r2SCAN+rVV10 gives Zr8N5 (P-4m2) a D$_{calc}$ of 6.87 g/cm³, an E$_{compound}$ − E$_{competing}$ phases of 32 meV per atom, an atomization energy per atom of 7.11 eV atom⁻¹ and an electronic DOS g(E$_{F}$) of 0.44 per eV per atom.

PBEsol, with HSE06's band energies predicts that tetragonal BaCu$_{2}$O$_{2}$ (#141) has a τ$_{m}$ (holes) of 6 fs, a c-axis hole mobility (tetragonal, trigonal or hexagonal crystal) of 14 cm2/V·s, a μ$_{p}$ along the axis of maximum hole mobility, from full matrix elements of 14 cm2/V·s, a magnitude of the Seebeck coefficient at a hole concentration of 10¹⁸ cm⁻³ in that model of 560 uV/K, a density of states effective mass m*$_{d}$ of holes from HSE06 bands of 1.92 m_0 and a basal-plane electron mobility (tetragonal, trigonal or hexagonal crystal) of 68 cm2/V·s.

r2SCAN+rVV10 gives C9H7BrO2 (P1) a mean atoms-in-molecules (AIM) charge on C of 0.20 e, a mean atoms-in-molecules (AIM) charge on H of 0.09 e, a mean atoms-in-molecules (AIM) charge on O of -1.20 e and a mean atoms-in-molecules (AIM) charge on Br of -0.07 e.

r2SCAN+rVV10 predicts that the β-W(100)/indium tantalate (010) interface (remark: this method failed a lab check: work of separation) has an ideal work of separation (W$_{sep}$) of 2.72 J/m².

r2SCAN+rVV10 predicts that CsAgNpS3 (Cmcm) has an E$_{hull}$ of 0.0 meV per atom, an atomization energy per atom of 4.48 eV atom⁻¹ and a D$_{calc}$ of 5.88 g/cm³.

HSE gives Rb2KF3 (Immm) a calculated direct gap E$_{g}$^dir of 7.78 eV and a calculated band gap with SOC of 7.78 eV.

r²SCAN gives Mo2Rh6Pt (C2/m) a minimum molybdenum–rhodium bond distance d$_{min}$ of 2.63 Å and a minimum rhodium–platinum bond distance d$_{min}$ of 2.70 Å.

r2SCAN+rVV10 gives the tantalum hemicarbide (0001)/cesium hexafluorogermanate (111) interface (remark: this method failed a lab check: work of separation) an ideal work of separation (W$_{sep}$) of 1.30 J/m².

r²SCAN gives orthorhombic CsV$_{2}$S$_{3}$ (#63) (remark: The state that began with all its spins parallel has lost its moments, and lies 57 meV per spin above this order in r2SCAN+rVV10, which is far less than parallel spins do in the model. So its spins don't follow the model, and none of these values can be relied on) an average vanadium spin moment with its induced spin polarisation included of 0.99 Bohr magnetons.

In the lab, GaTe0.5Se0.5 (alloy, monoclinic, C2/m) shows a band gap of 1.8 eV (nanostructure, photoluminescence). HSE gives rhombohedral ordered GaTe$_{0.5}$Se$_{0.5}$ (#160) a calculated energy gap of 0.97 eV.

r²SCAN gives tetragonal Sr$_{2}$PdAg$_{3}$In$_{4}$ (#115) a real part of the dielectric function at 633 nm of -15 and an imaginary relative permittivity (2nk) at 633 nm of 10.

HSE gives tetragonal Li$_{2}$GeMoN$_{4}$ (#82) (biaxial ε$_{∥}$ = +2%, (001) plane) a calculated direct band gap of 2.873 eV, an E(ε) − E(0) of 3.041 meV per atom and a half-trace of the in-plane stress tensor (compression negative) of 2.027 GPa.

r²SCAN predicts that cubic tricopper silicide (#223) (remark: metallic, and in good metals electrons carry most of the heat) has a B/G ratio of 4.32, a longitudinal wave velocity of 5.28 km/s, a transverse wave speed c$_{T}$ of 2.22 km/s, an average acoustic velocity of 2.51 km/s, a Debye temperature T$_{D}$ of 328 K and a minimum phonon thermal conductivity of 1.0 W m-1 K-1.

r2SCAN+rVV10 shifted to the HSE06 gap gives monoclinic Na$_{3}$AmI$_{6}$ (#5) a calculated onset energy in excess of the band gap E$_{g}$ of 0.09 eV, a photon energy at which the direct absorption coefficient reaches 10 μm⁻¹ of 5.20 eV, a direct optical absorption coefficient α at λ = 589 nm of 0.90 per μm and an ideal solar cell efficiency η (thickness L = 0.5 μm, direct absorption) of 20.5 %.

PET-OMAD-S (machine-learned potential) gives orthorhombic BaYNaTe$_{3}$ (#63) a G$_{VRH}$ of 17.89 GPa, a polycrystalline Young's modulus (Hill) of 45.22 GPa, a Poisson's ratio (Voigt–Reuss–Hill average) of 0.264, a longitudinal wave speed c$_{L}$ in a polycrystal of 3.227 km/s, an isotropic aggregate V$_{S}$ of 1.829 km/s and a Debye temperature derived from elastic moduli of 189.3 K.

r²SCAN predicts that monoclinic Am$_{2}$O$_{2}$Br (#12) has an elastic constant C$_{44}$ of 23.4 GPa, an elastic constant C$_{55}$ of 15.0 GPa, an elastic constant C$_{66}$ of 21.3 GPa, an elastic constant C$_{15}$ of 8.8 GPa, an elastic constant C$_{25}$ of 4.8 GPa and an elastic constant C$_{35}$ of -2.6 GPa.

Boltzmann equation in the hybrid HSE06 gives cubic Sc$_{4}$Ge$_{3}$ (#220) (remark: without scattering by electrons; metallic, and in good metals electrons carry most of the heat; the lattice part leaves out scattering by electrons, so may be too high) a κ$_{ph}$ anisotropy ratio (max/min, 300 K, HSE06-BTE) of 1.00, a phonon thermal conductivity κ$_{ph}$ in the direction where it is lowest, from the Boltzmann equation with HSE06 at 300 K of 5.69 W m-1 K-1 and an average κ$_{L}$ at 300 K (HSE06, BTE) of 5.69 W m-1 K-1.

HSE gives trigonal In$_{8}$N$_{3}$As$_{4}$Bi (#156) a calculated energy gap of 0.00 eV.

r²SCAN predicts that rhombohedral CsSr$_{2}$IO$_{6}$ (#146) has an electron effective mass for density of states calculations of 0.65 m_0, a conduction band effective density of states N$_{c}$ at 300 K of 1.3e+19 per cm³, a gap to the next-higher conduction band of 2.64 eV, a valence-band hole effective mass of 10 m_0, a hole DOS effective mass of 11 m_0 and a 300 K effective density of valence-band states N$_{V}$ of 8.8e+20 per cm³.

r²SCAN predicts that cubic Y$_{6}$Ga$_{2}$N (#225) has a relative spread of the superconducting gap over the Fermi surface (r2SCAN, with any SOC correction) of 73 %, a r2SCAN London penetration depth λ$_{L}$ in the clean limit, including any SOC correction of 96 nm, a ξ$_{clean}$ (r²SCAN, incl. spin-orbit coupling correction, if any) of 320 nm, an electron–phonon coupling constant times mean square phonon energy (r2SCAN, including any spin–orbit correction) of 232 meV² and an electron-phonon-coupling-weighted log-average phonon energy of 13.9 meV.

r²SCAN predicts that monoclinic La$_{4}$PdAl (#11) has a V$_{zz}$ at the Pd nucleus of -13.1 ×10²¹ V/m², an EFG asymmetry parameter η at the Pd site of 0.91, an abs(C$_{Q}$) for Pd of 209 MHz, a frequency of the uppermost Pd NQR line of 56.2 MHz, a V$_{zz}$ at the Al nucleus of 0.65 ×10²¹ V/m² and an EFG asymmetry parameter η at the Al site of 0.89.

PBEsol+DMFT predicts that trigonal SnMo$_{2}$S$_{8}$ (#164) has a long-time d-shell moment in the paramagnet (maximum over sites) of 0.000 Bohr magnetons, a largest equal-time local magnetic moment of any d shell of 1.731 Bohr magnetons and a quasi-particle mass in units of the bare band mass of 1.009.

r²SCAN predicts that trigonal LaRhSbO$_{6}$ (#149) has an average phonon frequency of the La atoms of 114 cm-1, an average phonon frequency of the Rh atoms of 267 cm-1, an average phonon frequency of the Sb atoms of 228 cm-1 and an average phonon frequency of the O atoms of 438 cm-1.

r²SCAN predicts that orthorhombic La$_{2}$Ga$_{4}$O$_{9}$ (#55) has a V$_{zz}$ at the La nucleus of -32.1 ×10²¹ V/m², an EFG asymmetry parameter η at the La site of 0.02, an abs(C$_{Q}$) for La of 160 MHz and a frequency of the uppermost La NQR line of 34.3 MHz.

r²SCAN gives rhombohedral La$_{2}$IrCu$_{3}$ (#166) a volume of 18.2 Å³/atom.

r2SCAN+U shifted to the HSE06 gap gives monoclinic LaMoF$_{6}$ (#12) a long-wavelength index of refraction of 1.62, an ε$_{∞}$ of 2.62, a n at 589 nm of 1.63, a birefringence Δn at long wavelengths of 0.068, a birefringence value (Δn) at λ = 589 nm of 0.072 and an Abbe value of 61.

mBEEF gives the (11-20) surface of AlNbC2 (R-3m) (9.3 Å film) a work function φ of 4.40 eV.

r2SCAN+U predicts that La2CoCrO6 (P21/c) has an E$_{VBM}$ − E$_{VBM}$(opposite spin) of 0.95 eV and an absolute difference between majority- and minority-spin CBM energies of 0.26 eV.

r2SCAN+U shifted to the HSE06 gap predicts that triclinic TiTaV$_{2}$O$_{6}$ (#1) has a calculated onset energy in excess of the band gap E$_{g}$ of 0.17 eV, a photon energy at which the direct absorption coefficient reaches 10 μm⁻¹ of 2.50 eV, a direct optical absorption coefficient α at λ = 589 nm of 0.00 per μm and an ideal solar cell efficiency η (thickness L = 0.5 μm, direct absorption) of 16.1 %.

GGA-PBEsol gives the tetragonal Ir$_{4}$Ni$_{5}$(110) surface (#139) (16.5 Å thick layer) a density of states within about 0.2 eV of the Fermi energy of 1.613 states/eV per atom.

GGA-PBEsol gives Ta6C3N (R3) a volume of 12.5 Å³/atom.

r2SCAN+D3(BJ) gives monoclinic Ag$_{2}$N$_{2}$C$_{2}$SO (#6) (remark: doubtful: the cell and its end members may not have kept one structure) a formation energy referenced to the P21/m phases of AgNCO and AgNCS of 33.05 meV per atom.